Computed values

ORhSbY (P4/nmm, no. 129) by DFT (r2SCAN) => energy above the convex hull 99 meV per atom, cohesive energy 5.71 eV atom⁻¹, N(E_F) 0.44 per eV per atom, bare electronic specific heat coefficient γ 4.12 mJ/(mol K²), D_calc 7.48 g/cm^3, spin-orbit-corrected formation energy per atom -1.970 eV atom⁻¹
AuLuNi₄ (F-43m, no. 216) by PBEsol+DMFT => Sommerfeld coefficient 26.544 mJ/(mol K²)
hcp Rh (P63/mmc) by DFT (r2SCAN) => lowest ω_opt(Γ) (< 0 if imaginary) 150.7 cm⁻¹, average linear thermal expansion coefficient at 300 K 8.401 ppm/K, linear thermal expansivity normal to the c-axis at 300 K 8.038 ppm/K, linear thermal expansivity along c at 300 K 9.128 ppm/K, mode-averaged Grüneisen parameter at T = 300 K 2.380, Cp (300 K) 25.16 J/(mol K) [measured: Rh (Fm-3m): linear thermal expansion coefficient = 8.2 10⁻⁶/K (298 K, CRC Handbook value), Grüneisen parameter = 2.26; Rh (fcc, Fm-3m): linear thermal expansion coefficient = 8.3 10⁻⁶/K (293 to 373 K), heat capacity = 5.98 cal/(mol K) (298 K)]
AuBi (Cmcm, no. 63) by DFT (r2SCAN) => energy above the convex hull 12 meV per atom, cohesive energy 2.85 eV atom⁻¹, N(E_F) 0.42 per eV per atom, bare electronic specific heat coefficient γ 1.98 mJ/(mol K²), D_calc 13.86 g/cm^3, spin-orbit-corrected formation energy per atom 0.064 eV atom⁻¹
La2Pt3Ga4Al (P-4m2) by DFT (r2SCAN) => energy above the convex hull 51 meV per atom, cohesive energy 4.98 eV atom⁻¹, N(E_F) 0.55 per eV per atom, bare electronic specific heat coefficient γ 13.0 mJ/(mol K²), D_calc 9.86 g/cm^3, spin-orbit-corrected formation energy per atom -0.983 eV atom⁻¹
Ag₅Ba (P6/mmm, no. 191) by DFT (r2SCAN) => energy above the convex hull 0.0 meV per atom, cohesive energy 2.89 eV atom⁻¹, N(E_F) 0.55 per eV per atom, bare electronic specific heat coefficient γ 7.86 mJ/(mol K²), D_calc 8.25 g/cm^3
Fe₇Ni₃ (C2/m, no. 12) by PBEsol+DMFT => Sommerfeld coefficient 192.5 mJ/(mol K²)
As₂ReTi (Pmc2₁, no. 26) by PBEsol+DMFT => Sommerfeld coefficient 6.220 mJ/(mol K²)